r2SCAN+rVV10 run on Cs2Ga2As2O (C2/m) (remark: without LO-TO splitting) finished: highest Γ-point phonon frequency = 647 cm-1
rVV10 run on C2H8IN (C2/m), at 3 GPa (remark: without LO-TO splitting) finished: highest Γ-point phonon frequency = 3084 cm-1
GGA-PBEsol run on Al2SbAs (P4/mmm), -1.2% strain applied along the [110] axis (remark: without LO-TO splitting) finished: highest Γ-point phonon frequency = 277 cm-1
r²SCAN run on VMn2 (I4/mmm) (remark: without LO-TO splitting) finished: highest Γ-point phonon frequency = 355 cm-1
rVV10 run on Al2Ti4O11 (P-1) (remark: without LO-TO splitting) finished: highest Γ-point phonon frequency = 943 cm-1
DFT-LDA run on MgNbGa2 (P4/mmm) (remark: without LO-TO splitting) finished: highest Γ-point phonon frequency = 320 cm-1
r²SCAN run on AlBN2 (P-4m2), under an applied pressure of 7.5 GPa (remark: without LO-TO splitting) finished: highest Γ-point phonon frequency = 1112 cm-1
GGA-PBEsol run on Sn5STe4 (C2/m) (remark: without LO-TO splitting) finished: highest Γ-point phonon frequency = 153 cm-1
r²SCAN run on LaNbO4 (C2/m) (remark: without LO-TO splitting) finished: highest Γ-point phonon frequency = 809 cm-1 [measured: LaNbO4 (C2/c): highest zone-centre phonon = 803 cm⁻¹ (at room temperature, by Raman spectroscopy, on a polycrystal)]
PET-OMat-S (machine-learned potential) run on Y4Hf3ZrAs4 (C2/m) (remark: without LO-TO splitting) finished: highest Γ-point phonon frequency = 217 cm-1
GGA-PBEsol run on Cs2LaBiSe4 (P2/m) (remark: without LO-TO splitting) finished: highest Γ-point phonon frequency = 160 cm-1
r²SCAN run on MoO3 (P-1) (remark: without LO-TO splitting) finished: highest Γ-point phonon frequency = 1028 cm-1 [measured: MoO3 (Pnma): highest zone-centre phonon = 996 cm⁻¹ (298 K, b_u Mo-O1 stretch, infrared spectroscopy)]